DFT results

r2SCAN+rVV10 shifted to the HSE06 gap predicts that Tl₃Np₃ZrS₈ [No. 166] has a refractive index at long wavelengths of 2.87, an electronic permittivity of 8.26, a refractive index at 589 nm of 3.15, a birefringence at long wavelengths of 0.441, a birefringence at 589 nm of 0.522 and an onset of direct absorption at 1 per μm of 0.97 eV. SevenNet-0 (machine-learned potential) predicts that TaCu₃ [No. 221] has a shear modulus (Hill average) of 49.81 GPa, a Young's modulus (Hill average) of 136.6 GPa, an elastic constant C11 of 231.7 GPa, an elastic constant C12 of 149.0 GPa, an elastic constant C44 of 56.42 GPa and a Poisson's ratio (Hill average) of 0.371. r2SCAN meta-GGA predicts that La₂YHfN₄ [No. 10] has a mean Bader charge (La) of 1.63 e, a mean Bader charge (Y) of 1.94 e, a mean Bader charge (Hf) of 2.29 e and a mean Bader charge (N) of -1.88 e. r2SCAN meta-GGA predicts that ilmenite-type sodium niobium oxide has a volume of 12.8 Å³ per atom. As measured, it has a volume of 12.83 Å³/atom (diffraction). rev-vdW-DF2 gives BaIn₂O₄ [No. 166] (sheared by +5.4% between the [11̄00] and [112̄0] axes) (remark: doubtful) a hole mass (harmonic mean over directions) of 2.588 m_e. r2SCAN meta-GGA predicts that Ca₂FeIr₃Ga₄ [No. 115] has a magnetic moment of 0.24 μB per atom. DFT (PBEsol) predicts that Li₉NSe₃ [No. 221] (keeping the Li₉NS₃ lattice) has a calculated band gap of 2.10 eV. PBEsol+D3(BJ) predicts that carborundum (SiC) [No. 156] (uniaxially strained by +2% along [11̄00], zero transverse strain) has an electron effective mass of 0.35 electron masses. Experimentally, unstrained SiC (α, P63mc) has an electron mass of 0.6 m_e (averaged effective mass). r2SCAN meta-GGA gives FeTi₄S₈(201̄) [No. 12] (4 S termination above 4 Ti) a work function of 5.68 eV. r2SCAN meta-GGA predicts that URhAl [No. 189] has a formation energy of -0.69 eV per atom. r2SCAN meta-GGA gives Sr₁₄Nb₆O₂₉ [No. 1] an energy above hull of 56 meV/atom, a cohesive energy of 6.09 eV/atom and a density of 4.86 g/cm³. MACE-MPA-0 (machine-learned potential) predicts that Zr₄TiN₅ [No. 87] has a lowest optical phonon at the zone centre (negative if imaginary) of 129.3 cm⁻¹. r2SCAN+rVV10 predicts that AuBi₃ [No. 11] has an exfoliation energy of 44.7 meV/Å², an exfoliation energy of 218 meV/atom, an exfoliation energy without relaxing the layer of 56.2 meV/Å², a layer states at Fermi level of 0.47 per eV per atom and a layer work function of 3.68 eV. r2SCAN+rVV10 predicts that CuAu(101) on Al-ended V2AlC(0001) (211 MAX structure) has a work of separation of 3.26 J/m², a work of adhesion (at most twice the metal's surface energy) of 2.81 J/m², a contact angle of 0 degrees and a spacing of 2.04 Å. HSE06 hybrid DFT gives BaTh(PO₄)₂ [No. 5] a calculated band gap of 7.15 eV. r2SCAN+rVV10 predicts that In₂Te₂Se [No. 9] has a mean phonon frequency (In) of 117 cm-1, a mean phonon frequency (Te) of 104 cm-1 and a mean phonon frequency (Se) of 124 cm-1. DFT (PBEsol) predicts that Mg₃Pd₃P₄ [No. 215] (remark: doubtful) has a density of states within about 0.2 eV of the Fermi level of 0.452 states/eV per atom. r2SCAN meta-GGA predicts that Heusler Ru₂HfSn [No. 225] has a wavelength (dip in reflectance) of 480 nm and a reflectance (dip in reflectance) of 41 %. r2SCAN meta-GGA gives BaZrGe₂O₇ [No. 5] a nearest neighbours (Ge–O) of 1.73 Å, a nearest neighbours (Zr–O) of 2.05 Å and a nearest neighbours (Ba–O) of 2.55 Å. r2SCAN meta-GGA gives YRhTe [No. 216] (T = 300 K) a frequency below which heat is carried in 100 nm grains (50%) of 86 cm-1 and a frequency below which heat is carried in 100 nm grains (90%) of 126 cm-1. r2SCAN meta-GGA predicts that V₆CrNi [No. 65] (remark: metallic, and in good metals electrons carry most of the heat) has a bulk over shear modulus of 3.46, a longitudinal sound speed of 6.33 km/s, a transverse sound speed of 2.89 km/s, a mean sound speed of 3.26 km/s, a Debye temperature of 418 K and a minimum lattice thermal conductivity of 1.2 W/(m K). DFT-LDA gives MgSO4 [Cmcm] a volume of 10.6 Å³ per atom. In experiments on MgSO4 (Cmcm), the volume is 11.03 Å³/atom (300 K, diffraction). r2SCAN+rVV10 shifted to the HSE06 gap gives CsLiMgS₂ [No. 119] an onset of direct absorption at 1 per μm of 4.80 eV, a calculated onset above band gap of 0.48 eV, an onset of direct absorption at 10 per μm of 5.56 eV, a direct absorption at 589 nm of 0.00 per μm and an efficiency of an ideal solar cell 0.5 μm thick by direct absorption of 0.0 %. r2SCAN meta-GGA predicts that Y5ZrZn6 [Immm] has a density of states within about 0.4 eV of the Fermi level of 0.774 states/eV per atom.